Simulation summary

monoclinic MoWCa2O6 (C2/m, no. 12)
functional: r2SCAN+U
bulk over shear modulus: 2.89
longitudinal sound speed: 6.43 km/s
transverse sound speed: 3.13 km/s
mean sound speed: 3.51 km/s
Debye temperature: 454 K
minimum lattice thermal conductivity: 1.3 W/(m K)

VPd12Bi3 (P4/mmm)
functional: r2SCAN meta-GGA
site moments (V): 1.96 μB

hexagonal Ru3Mo (P63/mmc, no. 194)
functional: MACE-MPA-0 (machine-learned potential)
remark: without LO-TO splitting
highest zone-center phonon frequency: 180 cm⁻¹

Mn4FeAs4 (I4/m)
functional: r2SCAN meta-GGA
net magnetic moment: 0.00 μB per atom

orthorhombic AlCuSSe (I212121, no. 24)
functional: HSE06 hybrid DFT
volume: 20.2 Å³ per atom

MgSc5Se8 (F-43m)
functional: r2SCAN+rVV10
electrons per atom (filled shells, Sc 3d): 1.6
electrons per atom (filled shells, Se 4p): 4.9
band centre from the Fermi level (filled shells, Se 4p): -4.18 eV

triclinic C15H13Br2MnN3 (P-1, no. 2)
functional: HSE06 hybrid DFT
calculated least direct gap: 3.09 eV

monoclinic Rh6CrV3 (P21/m, no. 11)
functional: r2SCAN meta-GGA
mean Bader charge (V): 1.14 e
mean Bader charge (Cr): 0.79 e
mean Bader charge (Rh): -0.70 e

BaFeRhP2 (I-4m2), -0.5% uniaxial strain along [001]
functional: HSE06 hybrid DFT
lowest optical phonon at the zone centre (negative if imaginary): 88.20 cm⁻¹

tetragonal InY3O (I4/mmm, no. 139)
functional: r2SCAN meta-GGA
interband ε2 (3 eV): 9.2
interband ε2 (5 eV): 6.7

tetragonal CuMnTi6 (I4/mmm, no. 139)
functional: r2SCAN meta-GGA
shear modulus: 58.1 GPa
Young's modulus: 149 GPa
Poisson ratio: 0.29
density: 5.46 g/cm³
hydrostatic bulk modulus: 116 GPa
universal anisotropy index: 0.28

tetragonal Ag4LuLa3O4 (I4mm, no. 107)
functional: MACE-MPA-0 (machine-learned potential)
formation energy: -2.11 eV per atom

P-4m2 Si3Ge(110) [diamond structure (100)] on I-42d MgGeP2(100), fit 2
functional: r2SCAN+rVV10 with HSE06 band edges
remark: not checked against measurements
valence offset (film less substrate): 0.66 eV
conduction offset (film less substrate): -0.60 eV

CsCl-type HgCa (Pm-3m, no. 221)
functional: r2SCAN meta-GGA
permittivity at 633 nm (ε1): -11
permittivity at 633 nm (ε2): 6.4

monoclinic YLiCl4 (C2/m, no. 12)
functional: rVV10
remark: doubtful
mean electron effective mass: 1.13 electron masses

rhombohedral MgCaAsCl (R-3m, no. 166)
functional: r2SCAN+rVV10
nearest neighbours (Mg–As): 2.62 Å
nearest neighbours (Ca–Cl): 2.77 Å

hexagonal Fe4GeO8 (P63mc, no. 186), (11-20)-oriented surface
functional: r2SCAN meta-GGA
surface energy: 1.12 J/m²

manganese aluminum boride MAB phase, (001) plane strained biaxially by +2%
functional: PBEsol+DMFT
largest lasting moment of a d shell in the paramagnet: 0.525 μB
largest instantaneous moment of a d shell: 1.897 μB
mass enhancement of the quasiparticles: 1.677

SrY2F8 (C2/m)
functional: r2SCAN meta-GGA
electron density of states mass: 1.1 m_e
effective density of conduction states at 300 K: 2.9e+19 per cm³
distance to the next conduction band: 0.61 eV
hole mass: 7.3 m_e
hole density of states mass: 7.5 m_e
effective density of valence states at 300 K: 5.2e+20 per cm³

zinc-blende boron arsenide, migration of the Sn interstitial, doubly positive
functional: r2SCAN meta-GGA
remark: r2SCAN's barrier changed by +1.13 eV from the smaller supercell to the larger, so it may not be converged in the cell's size; In r2SCAN the search met a form with two or more host atoms on other elements' sites, 2.9 eV under the path's top; this method missed its lab check
migration barrier (in all three dimensions): 3.09 eV

rhombohedral CaPdB2O6 (R-3, no. 148)
functional: r2SCAN meta-GGA
r2SCAN gap without the coupling: 2.14 eV

millerite (NiS) (R3m)
functional: DFT-LDA
spin moment of Ni: 0.00 μB
lab value: NiS (P63/mmc): ordered moment 1.66 μB (for Ni, 4.2 K, neutron powder diffraction)

defect chalcopyrite cadmium gallium telluride (I-4, no. 82), holes
functional: HSE06+SOC
Seebeck coefficient at 600 K (doping 1e+18 per cm³): 551 μV/K
Seebeck coefficient at 600 K (doping 1e+19 per cm³): 359 μV/K
Seebeck coefficient at 600 K (doping 1e+20 per cm³): 193 μV/K
Seebeck coefficient at 600 K (doping 1e+21 per cm³): 71 μV/K

CdI2-type magnesium chloride, at a temperature of 600 K
functional: r2SCAN+rVV10
median speed (heat carriers along the worst direction): 1.8 km/s
median lifetime (heat carriers along the worst direction): 7.9 ps